Calculated properties

HSE06 hybrid DFT run on RbHgRu2O8 (space group C2/m) finished: calculated direct band gap = 0.55 eV
HSE06 hybrid DFT run on SbS2 (space group P21/c) finished: calculated direct band gap = 1.45 eV
HSE06 hybrid DFT run on copper(I) chromite (CuCrO2) (space group P63/mmc) finished: calculated direct band gap = 3.49 eV; vs experiment: CuCrO2 (R-3m): smallest direct gap 3.24 eV (powder, 295 K, diffuse reflectance)
HSE06 hybrid DFT run on Cs2VPoSe2 (space group C2/m) finished: calculated direct band gap = 1.83 eV, calculated band gap with SOC = 1.67 eV
HSE06 hybrid DFT run on BiSb3S6 (space group P21/m) finished: calculated direct band gap = 1.50 eV, calculated band gap with SOC = 1.24 eV, calculated direct band gap with SOC = 1.35 eV
HSE06 hybrid DFT run on OsBrCl6 (space group C2/c) finished: calculated direct band gap = 1.79 eV
HSE06 hybrid DFT run on Fe4La2SrBa5O15 (space group Cc) finished: calculated direct band gap = 3.96 eV
HSE06 hybrid DFT run on Li4GeSe4 (space group Cmcm) finished: calculated direct band gap = 2.53 eV, calculated band gap with SOC = 2.31 eV
HSE06 hybrid DFT run on Cr2F7 (space group Imma) finished: calculated direct band gap = 3.03 eV
HSE06 hybrid DFT run on PuNaRbS3 (space group P21/m) finished: calculated direct band gap = 1.62 eV
HSE06 hybrid DFT run on VBa2F8 (space group C2/m) finished: calculated direct band gap = 3.27 eV
HSE06 hybrid DFT run on C15H14N2OS2 (space group P-1) finished: calculated direct band gap = 2.95 eV, calculated band gap with SOC = 2.95 eV
DD-RSH-CAM with spin-orbit coupling run on Na2CdGe2S6 (space group Cc), on the r2SCAN structure finished: calculated direct band gap = 4.35 eV
r²SCAN+U+rVV10 run on CoKO2 (space group P4/nmm) finished: calculated direct band gap = 1.88 eV
HSE06 hybrid DFT run on TlCuTiS3 (space group Cmc21) finished: calculated direct band gap = 1.32 eV
HSE06 hybrid DFT run on Ga2GeTe (space group I-42d) finished: calculated direct band gap = 0.96 eV, density ρ = 5.27 g/cc, ΔE vs. competing phases = -18 meV/atom
HSE06 hybrid DFT run on WTlRbCl6 (space group P-31c) finished: calculated direct band gap = 1.54 eV
B3LYP run on Zn2Te3O8 (space group C2/c) (remark: it relaxed far from the starting structure) finished: calculated direct band gap = 5.18 eV
r2SCAN meta-GGA run on Ba4Cu2O7 (space group P21/c) finished: calculated direct band gap = 1.08 eV
B3LYP run on mercury(II) sulfate (HgSO4) (space group Pmn21) finished: calculated direct band gap = 3.72 eV
HSE06 hybrid DFT run on barium chlorate (Ba(ClO3)2) (space group Fdd2) finished: calculated direct band gap = 7.24 eV
r²SCAN+rVV10 run on MoZnPoO6 (space group P21212) finished: calculated direct band gap = 3.09 eV, calculated band gap with SOC = 2.93 eV
r²SCAN0 run on chalcopyrite CGSe, structure relaxed at the r²SCAN level finished: calculated direct band gap = 2.24 eV; vs experiment: band gap 1.68 eV (bulk)
HSE06 hybrid DFT run on stannite HgCu2GeS4 (space group I-42m) finished: calculated direct band gap = 1.09 eV, calculated band gap with SOC = 1.08 eV, calculated direct band gap with SOC = 1.08 eV; vs experiment: HgCu2GeS4 (high-temperature orthorhombic, Pmn21): band gap 1.6 eV
HSE06 hybrid DFT run on BeCdTe2 (space group Pna21) finished: calculated direct band gap = 2.73 eV
r²SCAN+rVV10 run on Fr2LiTlCl6 (space group Fm-3m) finished: calculated direct band gap = 2.03 eV, calculated band gap with SOC = 2.02 eV, calculated direct band gap with SOC = 2.02 eV
HSE06 hybrid DFT run on HfMgN2 (space group Fd-3m), NSP calculation finished: calculated direct band gap = 1.90 eV, density ρ = 8.53 g/cc
r2SCAN meta-GGA run on Ti2ScCuS6 (space group Cm), NSP calculation finished: calculated direct band gap = 0.63 eV
HSE06 hybrid DFT run on CdAlSbTe (space group Pca21) finished: calculated direct band gap = 1.84 eV, calculated band gap with SOC = 1.61 eV, density ρ = 5.04 g/cc, ΔE vs. competing phases = 15 meV/atom
HSE06 hybrid DFT run on Ca2PbSe3 (space group Immm) finished: calculated direct band gap = 2.53 eV, calculated band gap with SOC = 2.00 eV, calculated direct band gap with SOC = 2.00 eV
r²SCAN+rVV10 run on CrKP2Se3S4 (space group C2) finished: calculated direct band gap = 1.92 eV
r²SCAN+rVV10 run on K2PtSeS (space group Imm2) finished: calculated direct band gap = 1.98 eV, calculated band gap with SOC = 1.28 eV